Calculated properties

Task: estimate the LDA result for ordered Mg0.5Cd0.125Zn0.375O in P3m1.
Answer: computed widest gap in the density of states around EF 0.714 eV and computed highest occupied to lowest unoccupied eigenvalue gap 0.714 eV

Q: What does r2SCAN+rVV10 give for Rb2PtSe2 (rubidium platinum selenide) in Immm?
A: The electric field gradient Vzz at Rb is 3.80 ×10²¹ V/m², the electric field gradient asymmetry η at the rubidium nucleus is 0.76, the size of the Rb NMR quadrupolar coupling CQ is 12.3 MHz, the highest-frequency Rb NQR line is 6.71 MHz, the electric field gradient Vzz at Se is -23.6 ×10²¹ V/m² and the electric field gradient asymmetry η at the selenium nucleus is 0.44.

Task: estimate the HSE06 result for Ca5VO6 (calcium vanadium oxide) in C2/m.
Answer: energy of the lowest non-ferromagnetic order relative to the ferromagnetic state -51 meV per magnetic atom

Q: What does r2SCAN give for Bi2FeO6 (bismuth iron oxide) in C2/c?
A: The total magnetic moment per atom is 0.00 μ_B/atom.

Task: estimate the r2SCAN result for the Ba-Pd-Pt-Ga compound Ba2Pd3PtGa4 in P-4m2.
Answer: DOS(EF) 0.52 per eV per atom

Q: What does r2SCAN give for Mg2Cd4S3Se3 in P3m1 (under biaxial strain of -1% in the (0001) plane)?
A: The elastic strain energy is 1.449 meV per atom and the average in-plane stress (tensile positive) is -0.896 GPa.

Q: What does r2SCAN+rVV10 with HSE06 band edges give for F-43m YNiSb(100) on P21/c La2SiO5(010)?
A: The VBO (YNiSb relative to La2SiO5) is 3.89 eV and the CBO (YNiSb relative to La2SiO5) is -1.95 eV.

Q: What does r2SCAN give for the Hf-Mn-Ni compound Hf3Mn2Ni in P4/mmm?
A: The total magnetic moment per atom is 0.02 μ_B/atom.

Task: estimate the r2SCAN+rVV10 result for amorphous (Al2O3)0.385(TiO2)0.519(Ta2O5)0.096 (remark: a learned potential made the glass).
Answer: Cahill-Watson-Pohl minimum thermal conductivity at T = 300 K 1.2 W m-1 K-1, high-temperature k_min from the Cahill model 1.5 W m-1 K-1, longitudinal sound speed cL 6.48 km/s and S-wave velocity 3.58 km/s

Q: What does r2SCAN give for Ga2TiO2 (gallium titanium oxide) in Cm?
A: The heat of formation is -1.89 eV/atom.

Q: What does r2SCAN+rVV10 give for Cu2CrS4 (copper chromium sulfide) in P-42m?
A: The heat of formation is -0.43 eV/atom.

Task: estimate the r2SCAN+U result for Ti2VO4 in Fdd2.
Answer: incompressibility 176 GPa

Q: What does r2SCAN give for PrSeCl in P4/nmm?
A: The total magnetic moment per atom is 0.67 μ_B/atom.

Task: estimate the PBEsol result for Ag3AsS3 in R3c.
Answer: heat of formation -0.09 eV/atom
Measurements on it find a formation enthalpy of -121.4 kJ/mol (powder, 298 K, EMF with solid electrolyte).

Q: What does PBEsol+SOC give for nickel-site vanadium in BaNiO3 (barium nickel oxide) in P63mc (1 out of 6)?
A: The net spin magnetic moment per cell is 1 μ_B, the maximum local spin moment is 0.553 μ_B and the largest single-atom μ_orb (magnitude) is 0.030 μ_B.

Task: estimate the PBEsol+DMFT result for Mn4CoGa in C2/m.
Answer: computed energy gap 0.00 eV

Q: What does HSEsol give for Ga4SnSb2Te in I-42m?
A: The total magnetic moment per atom is 0.00 μ_B/atom.

Task: estimate the r2SCAN with spin–orbit coupling result for electrons in Bi2Si2O7 in C2/m.
Answer: highest power factor normalised by the relaxation time at 300 K 3.9 ×10¹⁰ W/(m K² s), highest power factor normalised by the relaxation time at 600 K 11 ×10¹⁰ W/(m K² s) and highest power factor normalised by the relaxation time at 900 K 18 ×10¹⁰ W/(m K² s)

Task: estimate the HSE06 with spin–orbit coupling result for electrons in Sr2Cu2O5 in Pbam.
Answer: maximum S²σ/τ at 300 K for abs(S) ≥ 100 μV/K 6.9 ×10¹⁰ W/(m K² s)

Q: What does r2SCAN+rVV10 give for Fm-3m SrS(100) on I-4m2 KGa3(112)?
A: The ideal work of separation is 0.498 J m-2, the shortest nearest-neighbor distance across the interface is 2.48 Å and the interfacial dipole energy is -0.488 eV.

Q: What does PET-OMAD-S (machine-learned potential) give for ordered ZnS0.25Se0.75 in Cm (under biaxial strain of -1% in the (001) plane)?
A: The mean atomic volume is 21.3 Å3/atom.

Q: What does r2SCAN+rVV10 give for Ti3TaSe8 (titanium tantalum selenide) in R-3m?
A: The interband part of Im ε(ω) at a photon energy of 3 eV is 5.4 and the interband part of Im ε(ω) at a photon energy of 5 eV is 9.3.

Task: estimate the r2SCAN+rVV10 with HSE06 band edges result for sulfur-site fluorine in 3R-MoS2 in R3m (3a (0, 0, 0.42)).
Answer: emission bandwidth at 300 K for electron capture by a center of charge +1 0.26 eV

Task: estimate the r2SCAN result for Sc2VRh5B2 (scandium vanadium rhodium boride) in P4/mbm.
Answer: total magnetic moment per atom 0.00 μ_B/atom